DFT results

| formula | space group | system | method | remark | result | measured |
|---|---|---|---|---|---|---|
| KYMn$_{2}$Te$_{4}$ | Cm | - | r²SCAN | - | density 4.78 g/cm3; cohesion energy 3.63 eV atom⁻¹ | - |
| LiAgAl$_{2}$S$_{4}$ | I$\bar{4}$ | - | HSE | - | theoretical bandgap 3.96 eV | - |
| CaCuOBr | R$\bar{3}$m | - | r²SCAN | - | density 3.90 g/cm3; decomposition energy (negative if stable) 136 meV atom⁻¹; cohesion energy 4.30 eV atom⁻¹ | - |
| LiCr$_{2}$F$_{6}$ | Pc | - | r2SCAN+U | - | highest magnetic moment on any atom 3.11 μB; magnetization 0.80 T; E(lowest non-FM order) − E(FM) 3 meV per magnetic atom | - |
| SiGe | P3m1 | neutral Ge interstitial, 32-atom cell | GGA-PBEsol | doubtful | M$_{tot}$ per cell 0.427 μB; maximum spin magnetic moment on a single atom 0.036 μB | - |
| Na$_{2}$HgO$_{2}$ | I4/mmm | (001) biaxial strain, ε = -3% | PET-OMat-S (machine-learned potential) | - | E$_{strain}$ 8.015 meV atom⁻¹; average in-plane normal stress (+ tensile, − compressive) -2.906 GPa | - |
| InAgSi$_{2}$O$_{6}$ | I$\bar{4}$2m | - | HSE | - | theoretical minimum direct band gap 2.671 eV | - |
| Au$_{2}$PdIn | P3m1 | - | PET-OMAD-S (machine-learned potential) | - | ΔH$_{f}$ -0.11 eV atom⁻¹ | - |
| LiPd$_{2}$Si$_{2}$ | I4/mmm | - | PET-OMAD, quasi-harmonic to first order (on a structure that the potential relaxed and DFT didn't) | - | MLIP-predicted CLTE at T = 300 K, averaged over the three axes 14.6 ×10⁻⁶ K⁻¹; lattice thermal expansion coefficient (1/a)(da/dT) at 300 K with an ML potential 57.4 ×10⁻⁶ K⁻¹; linear thermal expansion coefficient along the b axis at 300 K from a machine-learned potential 57.4 ×10⁻⁶ K⁻¹; axial thermal expansivity (1/c)(dc/dT) at 300 K from an ML potential -71.1 ×10⁻⁶ K⁻¹ | - |
| MgAu2 | Fd-3m | - | GGA-PBEsol | - | electronic DOS in a window of about ±0.2 eV centered on the Fermi energy 0.420 states/eV per atom; unscreened plasma energy averaged over polarisation directions 5.158 eV; (ρλ)_avg over directions 12.88 10⁻¹⁶ Ω m² | - |
| TiNbMoRu | F-43m | - | SevenNet-0 (machine-learned potential) | - | volume 15.9 A^3/atom | - |
| LiCd | Pm$\bar{3}$m | - | PBEsol with the coupling to phonons | - | Sommerfeld coefficient 2.15 mJ/(mol K²) | - |
| GaN | - | (0001) biaxial strain, ε = -1% | GGA-PBEsol | - | volume 11.2 A^3/atom | unstrained GaN (P63mc): volume 11.52 Å³/atom (diffraction) |
| (N2H4)(As4S4) | C2 | - | r2SCAN+D4 | - | density 2.92 g/cm3; decomposition energy (negative if stable) 103 meV atom⁻¹ | - |
| 10^19.15 cm⁻³ Li-doped SnO from growth at 540 °C and anion share 1 | - | - | HSE (33% exact exchange) defect energies in mass action | - | log₁₀ of the free-hole density n$_{h}$ in cm⁻³ 19.00; base-10 logarithm of the compensating charge per cubic centimeter 13.4; supersaturation in energy terms -0.0578 eV | - |
| Zn$_{3}$MnO$_{4}$ | R3m | - | r2SCAN+U+rVV10 | - | ΔH$_{f}$ -1.74 eV atom⁻¹ | - |